Computed values

Formula; Symmetry; System; Theory; Electronic specific-heat coefficient γ [mJ/(mol K²)]; observed
hexagonal FeGe; -; [11-20] axis strained by +2.4%, remaining dimensions unchanged; PBEsol+DMFT; 38.84; FeGe (P213): Sommerfeld coefficient 10.6 mJ/(mol K²) (at low temperatures, from the heat capacity, on single crystals)
monoclinic Ta2MoGe2Si4; C2; 6 GPa; PBEsol+DMFT; 6.255; -
orthorhombic CrB; -; -; PBEsol+DMFT; 4.036; -
AlB2-type NbB2; P6/mmm; under +2.25% shear between [1-100] and [11-20]; PBEsol+DMFT; 2.577; NbB2 (P6/mmm): Sommerfeld coefficient 2.22 mJ/(mol K²) (roughly, below 10 K, by relaxation calorimetry, on a polycrystal)
hexagonal Co5Al; P-62m; 2 GPa; PBEsol+DMFT; 60.24; -
tetragonal MnRe3Ga4Si4; I4mm; -; PBEsol+DMFT; 1.16; -
tetragonal CuBeSe2; I-42d; uniaxial [110] strain of -1%; PBEsol+DMFT; 8.212; -
trigonal VCrC; P3m1; -; PBEsol+DMFT; 4.830; -
hexagonal Ni2PTe2; P63/mmc; atomically thin sheet, 3L; PBEsol+DMFT; 7.155; -
SnHfNb2S8; P2/m; -; PBEsol+DMFT; 20.42; -
cubic SrRhAs; P213; -; PBEsol+DMFT; 1.731; -
RhCu; Pm-3m; -; PBEsol+DMFT; 15.486; -
tetragonal TiCoNi2; P4/mmm; -1% (001) biaxial strain; PBEsol+DMFT; 21.056; -
Co2Al3; I4/mmm; -; PBEsol+DMFT; 19.145; -
Sr2PtNi3; R-3m; -; PBEsol+DMFT; 21.648; -
Z-phase NbCrN; -; -; PBEsol+DMFT; 2.976; -